Computed values

Calculations on tetragonal ScMnFeC₂ (I-4m2, no. 119) with r2SCAN yield a net moment of 0.54 μB/atom.
Calculations on monoclinic FePtInO₅ (Cm, no. 8) with r2SCAN+U yield a net moment of 0.00 μB/atom.
Calculations on 1T-ZrSe₂ (P-3m1, no. 164) with optB86b-vdW yield a net moment of 0.00 μB/atom.
Calculations on cubic Zr₁₂Co₆Sb (Im-3, no. 204) with r2SCAN yield a net moment of 0.08 μB/atom.
Calculations on tetragonal LiH₄F₅ (I4/m, no. 87) with r2SCAN+rVV10 yield a net moment of 0.00 μB/atom.
With r2SCAN+U, we obtain for cubic SrCu₃Mn₄O₁₂ (Im-3, no. 204) a net moment of 0.45 μB/atom.
Calculations on perovskite YFeO₃ with revPBE (remark: in its own antiferromagnetic order) yield a net moment of 0.00 μB/atom.
Calculations on tetragonal Ni₂Rh₂Zn (I4/mmm, no. 139) with r2SCAN (remark: the magnetic order is undecided) yield a net moment of 0.58 μB/atom.
With r2SCAN, we obtain for cubic Li₂PtAl (F-43m, no. 216) a net moment of 0.00 μB/atom.
Calculations on perovskite YTiO₃ with RPBE yield a net moment of 0.20 μB/atom. In experiments on it, the saturation moment per atom is 0.16 μB (orthorhombic GdFeO3-type perovskite, single crystal, magnetometry).
With r2SCAN, we obtain for orthorhombic Sr₄Rh₃Zn (Pmm2, no. 25) a net moment of 0.00 μB/atom.
Calculations on tetragonal Ni₄Rh (I4/mmm, no. 139) with r2SCAN yield a net moment of 0.79 μB/atom.